DFT results

Q: What does PBE give for SiGe [P6̄m2, no. 187] (+2.4% biaxial strain in the (0001) plane)?
A: The volume per atom is 23 Å^3/atom.

Task: estimate the r²SCAN result for Lu₄O₅I₂ [P4̄m2, no. 115].
Answer: volume per atom 19 Å^3/atom

Q: What does PET-OMAD-S (machine-learned potential) give for In₂PN [P4̄m2, no. 115]?
A: The volume per atom is 20 Å^3/atom.

Task: estimate the r2SCAN+rVV10 result for RbNb₃O₂N₄ [C2/c, no. 15].
Answer: volume per atom 15 Å^3/atom

Q: What does r2SCAN+rVV10 give for AgFeCrO₅ [C2/c, no. 15]?
A: The volume per atom is 12 Å^3/atom.

Q: What does HSE06 give for orthorhombic MgSiN₂ [Pna2₁, no. 33]?
A: The volume per atom is 11 Å^3/atom.

Task: estimate the r2SCAN+rVV10 result for AgNb₂Te₄ [Pm, no. 6].
Answer: volume per atom 26 Å^3/atom

As measured, Th3P4 (I-43d) has a volume of 22.72 Å³/atom (diffraction).
Task: estimate the r2SCAN+rVV10 result for Th₃P₄ [I4̄3d, no. 220].
Answer: volume per atom 23 Å^3/atom

Q: What does r²SCAN give for UAu₂Bi₆ [P3̄m1, no. 164]?
A: The volume per atom is 32 Å^3/atom.

In experiments on PtTe (P63/mmc) at ambient pressure, the volume is 19.93 Å³/atom (diffraction).
Task: estimate the PET-OMat-S (machine-learned potential) result for PtTe [P6₃/mmc, no. 194] (at 1 GPa).
Answer: volume per atom 22 Å^3/atom

Q: What does r²SCAN give for CeRe₃C₂ [P6/mmm, no. 191]?
A: The volume per atom is 13 Å^3/atom.

Q: What does HSE06 give for YScO₂Te [I4mm, no. 107]?
A: The volume per atom is 18 Å^3/atom.